| formula | space group | case | measured | functional | result |
|---|---|---|---|---|---|
| Ca2ZnAsP | No. 36 | at a temperature of 600 K | - | DFT-r2SCAN | lattice thermal conductivity 1.5 W/(m K); isotopically pure lattice thermal conductivity 1.5 W/(m K); lattice thermal conductivity in 100 nm grains 1.3 W/(m K); lattice thermal diffusivity 0.84 mm²/s; isochoric heat capacity 1.78 MJ/(m³ K); heat capacity weighted anharmonic linewidth percent of frequency 3.5 |
| Pt-Au-Ga-Sn compound PtAu2Ga2Sn2 | No. 12 | - | - | DFT-HSE06 | calculated band gap 0.00 eV |
| InP4N7 | No. 31 | - | - | DFT-r2SCAN | mean on site force constant (In) 39 N/m; mean on site force constant (P) 761 N/m; mean on site force constant (N) 461 N/m |
| Ba-Mg-Hg-Al compound BaMgHg2Al2 | No. 164 | - | - | AM05 | lowest optical phonon at the zone centre (negative if imaginary) 44.59 cm⁻¹ |
| Rh-Au-Zn compound RhAu2Zn8 | No. 12 | - | - | DFT-r2SCAN | shear modulus 20.6 GPa; Young's modulus 57.9 GPa; Poisson ratio 0.40; density 10 g/cm³; hydrostatic bulk modulus 94.7 GPa; universal anisotropy index 6.0 |
| Pt-Pd-Ag-Al compound PtPdAgAl | No. 99 | - | - | PET-OMat-S (machine-learned potential) | lowest optical phonon at the zone centre (negative if imaginary) 78.52 cm⁻¹ |
| copper molybdenum tungsten selenide (Cu4MoWSe8) | No. 119 | - | - | r²SCAN+rVV10 | volume 23.9 Å³/atom |
| C7H6ClNS | No. 14 | - | - | r²SCAN+rVV10 | nearest neighbours (H–N) 1.02 Å; nearest neighbours (C–H) 1.08 Å; nearest neighbours (C–N) 1.33 Å; nearest neighbours (C–C) 1.38 Å; nearest neighbours (C–S) 1.68 Å; nearest neighbours (C–Cl) 1.73 Å |
| CuGeSiP3 | Cm | - | - | DFT-r2SCAN | sunlight absorbed by an opaque piece 61 %; daylight through a 10 nm film 32 %; width of hyperbolic range 0.00 eV; mean interband ε2 from 800 to 2500 nm 1.4 |
| chalcopyrite AgGaSe2 | - | +2.4% uniaxial strain parallel to [110] | unstrained AgGaSe2 (I-42d): band gap 1.83 eV | DFT-r2SCAN | calculated band gap 0.85 eV |
| scandium magnesium oxide (Sc3MgO) | No. 8 | - | - | DFT-r2SCAN | mean Bader charge (O) -1.56 e |
| BiSb7Te12 | No. 12 | hydrogen interstitial | - | r²SCAN+rVV10 with HSE06 band edges | transition level above valence band (+1/-1) 0.34 eV; transition level below conduction band (+1/-1) 0.14 eV |
| Cr3CoN | Cmcm | - | - | DFT-r2SCAN | nearest neighbours (Cr–N) 1.99 Å; nearest neighbours (Cr–Co) 2.47 Å |
| calcium cobalt tin oxide (CaCoSnO4) | No. 74 | - | - | r²SCAN+U | electrons per atom (filled shells, Co 3d) 7.2; band centre from the valence band top (filled shells, Co 3d) -2.47 eV; electrons per atom (filled shells, Sn 5s) 0.7; band centre from the valence band top (filled shells, Sn 5s) -6.73 eV; electrons per atom (filled shells, Sn 5p) 0.9; band centre from the valence band top (filled shells, Sn 5p) -4.38 eV |
| magnesium titanium nitride (MgTiN2) | No. 166 | pressurized to 4.5 GPa | - | B3PW91 | calculated smallest direct gap 2.939 eV |
| BeAlAsTe | No. 156 | - | - | DD-r²SCANH with spin-orbit coupling | calculated band gap 2.57 eV |
| Ti3GaAl2 | Cmmm | - | - | DFT-r2SCAN | elastic constant (C11) 194 GPa; elastic constant (C12) 88.3 GPa; elastic constant (C13) 88.2 GPa; elastic constant (C22) 193 GPa; elastic constant (C23) 88.7 GPa; elastic constant (C33) 193 GPa |
| iron boride (FeB) | No. 63 | (001) biaxial strain, ε = -1.2% | unstrained FeB (beta-FeB type, Pnma): saturation moment per atom 0.55 μB (4 K, magnetometry) | WC | net magnetic moment 0.69 μB/atom |
| Ba-Ni-Ga compound BaNi2Ga9 | No. 191 | - | - | DFT-r2SCAN | field gradient Vzz (Ba) 1.08 ×10²¹ V/m²; field gradient's asymmetry (Ba) 0.00; quadrupole coupling size (Ba) 6.18 MHz; highest NQR line (Ba) 3.09 MHz; field gradient Vzz (Ni) -1.33 ×10²¹ V/m²; field gradient's asymmetry (Ni) 0.00 |
| strontium gold silicide (SrAu2Si2) | No. 139 | - | - | PBEsol+SOC | superconducting temperature at other mu star (0.10) 0.81 K; superconducting temperature at other mu star (0.16) 0.18 K |
| thallium barium selenide (Tl2BaSe2) | No. 166 | - | - | DFT-r2SCAN | bulk modulus 22 GPa |
| lanthanum magnesium tin sulfide (La6MgSn2S14) | No. 143 | holes | - | HSE06+SOC | Seebeck coefficient at 300 K (doping 1e+18 per cm³) 469 μV/K; Seebeck coefficient at 300 K (doping 1e+19 per cm³) 275 μV/K; Seebeck coefficient at 300 K (doping 1e+20 per cm³) 113 μV/K; Seebeck coefficient at 300 K (doping 1e+21 per cm³) 42 μV/K |
| Ag-Zn-Al compound Ag4ZnAl7 | No. 164 | - | - | DFT-r2SCAN | permittivity at 633 nm (ε1) -24; permittivity at 633 nm (ε2) 23 |
| WSeTe/SnS vdW heterojunction | - | - | - | r²SCAN+rVV10 | binding energy 19.2 meV/Å²; spacing 3.62 Å; interface dipole -0.0922 eV |